First-principles data

According to LDA, BaSrPCl [R3m, no. 160] has a calculated smallest direct gap of 1.256 eV.

At the r²SCAN+U level, scottyite (BaCu$_{2}$Si$_{2}$O$_{7}$) shows a maximum sphere-projected spin moment of 0.70 μB and a ΔE (lowest non-altermagnetic order minus lowest altermagnetic order) of -0.3 meV per magnetic atom. As measured, it has an ordered moment of 0.15 μB (orthorhombic, single crystal, for Cu, 1.5 K, neutron diffraction).

At the PET-OMAD-S (machine-learned potential) level, CuZnBi [Cmcm] (remark: doubtful: it includes the strain energy of another functional's geometry) shows a heat of formation of 0.0 eV atom⁻¹.

At the r²SCAN+rVV10 shifted to the HSE06 gap level, Zr$_{3}$TeCl$_{7}$ [P3m1, no. 156] shows an ordinary refractive index at 589 nm of 2.52 and a refractive index at 589 nm for light polarized along c of 2.33.

At the r²SCAN level, Hf$_{4}$Fe$_{2}$Sn$_{5}$ [P2/m, no. 10] shows a V/N of 20 Å³ per atom.

According to HSE, C$_{11}$H$_{11}$N$_{5}$O$_{5}$ [P-1, no. 2] has a calculated smallest valence-to-conduction band separation at the same k-point of 2.19 eV and a calculated energy gap including spin-orbit interaction of 2.15 eV.

According to r²SCAN+rVV10, BaRh$_{2}$F$_{12}$ [P-1, no. 2] has an E$_{exfol}$ of 17.6 meV/Å^2, an exfoliation energy of 28 meV atom⁻¹, a monolayer IP of 8.86 eV and an electron affinity of the monolayer of 8.49 eV.

According to r²SCAN+rVV10 with HSE06 band edges, a film of Dy$_{2}$O$_{3}$(110) on BP(110) (remark: 4f levels left out) has a hole barrier from the film into the substrate of -2.47 eV and an electron barrier from the substrate into the film of 1.07 eV.

According to HSE, the W 4f7/2 core level of Sc6WO12 [R-3] has a core-level-to-VBM binding energy difference of 32.61 eV.

According to PET-OMAD-S+D3(BJ) (machine-learned potential), PSeCl [R3m, no. 160] has a compression modulus of 35 GPa.

According to r²SCAN+SOC, holes in Sr$_{2}$ScGaS$_{5}$ [Cmc2$_{1}$, no. 36] has a Seebeck coefficient α for a doping density of 1e+18/cm³ at 600 K of 686 μV K⁻¹, a Seebeck coefficient α for a doping density of 1e+19/cm³ at 600 K of 488 μV K⁻¹, a Seebeck coefficient α for a doping density of 1e+20/cm³ at 600 K of 295 μV K⁻¹ and a Seebeck coefficient α for a doping density of 1e+21/cm³ at 600 K of 127 μV K⁻¹.

At the r²SCAN level, SrCa$_{2}$RhIn [P4/mmm, no. 123] shows a density of states at the Fermi level of 0.50 per eV per atom.